We ran r²SCAN+rVV10 on AlTi2Si3 (Amm2) and found that its magnetic moment is 0.0 μB/atom. We ran hybrid DFT (HSE06) on InScS3 (Cmc21) and found that its theoretical band gap is 2.8 eV. We ran r²SCAN+D3(BJ)-ATM on GaAl2Lu2N5 (R-3m) and found that its mean electronic relative permittivity is 7.062, its long-wavelength refractive index (mean over directions) is 2.657 and its birefringence (extraordinary less ordinary index) is -0.054. We ran DFT (r2SCAN) on Mn2Si (Pnma) and found that its magnetic moment is 1.8 μB/atom. When VS (P-6m2) (in the unit cell of TiS) is calculated with DFT (PBEsol), the resistivity times mean free path, ρλ (in the basal plane) is 12.01 10⁻¹⁶ Ω m² and the resistivity times mean free path, ρλ (along c) is 7.004 10⁻¹⁶ Ω m². We ran r²SCAN+rVV10 on HgIBr (Cmc21) and found that its elastic constant (C44) is 7.8 GPa, its elastic constant (C55) is 4.7 GPa and its elastic constant (C66) is 8.6 GPa. When CePdSb2 (P4/nmm) is calculated with DFT (r2SCAN), the mean Bader charge (Ce) is 1.51 e, the mean Bader charge (Pd) is -0.59 e and the mean Bader charge (Sb) is -0.46 e. When V2O5 (Cm) is calculated with r²SCAN+rVV10, the volume is 13 Å³/atom. Experiment gives V2O5 (Pmmn) a volume of 12.65 Å³/atom (diffraction). When Bi3In12Ag (P4/mmm) is calculated with DFT (r2SCAN), the reflectance (450 nm) is 80 %, the reflectance (550 nm) is 81 %, the reflectance (633 nm) is 83 % and the reflectance (650 nm) is 83 %. We ran r²SCAN+rVV10 on C12H12O3S (P-1) and found that its distance to the next valence band is 0.08 eV. When GaNiEr3S7 (P63) is calculated with r²SCAN and HSE06 (remark: signs depend on the cell's orientation), the piezoelectric stress coefficient (e14) is 0.03 C/m², the piezoelectric stress coefficient (e15) is 0.15 C/m², the piezoelectric stress coefficient (e31) is -0.06 C/m² and the piezoelectric stress coefficient (e33) is -0.85 C/m². We ran BEEF-vdW on Ba2Zn2GeSn (P-6m2) and found that its density of states within about 0.4 eV of the Fermi level is 0.372 states/eV per atom. We ran HISS+SOC on the (100) surface of BaMg2As2 (I4/mmm) (4.3 Å film) and found that its theoretical band gap is 1.9 eV. When Cs2Pt(IO3)6 (R-3) is calculated with DFT (r2SCAN), the electrons per atom (filled shells, O 2p) is 4.9 and the band centre from the valence band top (filled shells, O 2p) is -2.51 eV. We ran DFT (r2SCAN) on Al2CuPd6 (Fmmm) and found that its bulk modulus is 172 GPa. We ran r²SCAN+rVV10 with HSE06 band edges on C at the Sb position (C_Sb) in ZnSr2SbP (P21/m) and found that its transition level above valence band (0/-1) is 0.01 eV and its transition level below conduction band (0/-1) is 0.98 eV.